Ca2CoRhH6 (Fm-3m) by PBEsol => computed band gap 0.00 eV
α-HfNI by derived from perturbation theory for the dielectric response (r2SCAN) => birefringence within the layers 0.289
InNaSe2 (I-42d) by PBEsol => density 4.10 g/cm³
FeO (Immm) by harmonic phonons (r2SCAN+U, with PBEsol+U's Born charges) => lowest optical phonon at Γ (negative if imaginary) by r2SCAN+U 285 cm⁻¹, highest phonon at Γ without the LO shift by r2SCAN+U 345 cm⁻¹, lowest phonon among the waves that double the cell (negative if imaginary) by r2SCAN+U -758 cm⁻¹, most imaginary phonon (negative, or 0 if there is none) by r2SCAN+U -758 cm⁻¹, top of the phonon spectrum by r2SCAN+U 584 cm⁻¹; vs measured: FeO (rock salt, Fm-3m): highest zone-centre phonon = 320 cm⁻¹ (inelastic neutron scattering)
Hg2LaSi2 (I4/mmm) by r2SCAN => volume 22.9 Å³ per atom
Sr2LiGe3 (Fmmm) by r2SCAN => density 4.44 g/cm³, energy above competing phases -2 meV/atom, cohesive energy 3.45 eV/atom, states at Fermi level 0.18 per eV per atom
Tl2PdSiS4 (I4/mcm) by r2SCAN+rVV10 => density 6.03 g/cm³, energy above competing phases 11 meV/atom, cohesive energy 3.91 eV/atom
LiAlO2 (P41212), +1.6% biaxial strain in the (001) plane, other dimensions held by PBEsol => lowest optical phonon at the zone centre (negative if imaginary) 123.7 cm⁻¹, mean electronic relative permittivity 2.769, long-wavelength refractive index (mean over directions) 1.664, birefringence (extraordinary less ordinary index) -0.022; vs measured: unstrained LiAlO2 (γ, P41212): refractive index = 1.6014 (single crystal, at 633 nm, along c)
Cs3Sb (Pm-3m) by PBE => magnetic moment 0.00 μB per atom
ferroelectric TaLiO3 by HSE06 => computed least direct gap 5.41 eV; vs measured: smallest direct gap = 4.9 eV (298 K)
BiNa2SbO6 (R3) by an optimally tuned hybrid with spin-orbit coupling => computed band gap 3.98 eV
CuNaTe (P4/nmm) by PBEsol => electron effective mass 0.08 electron masses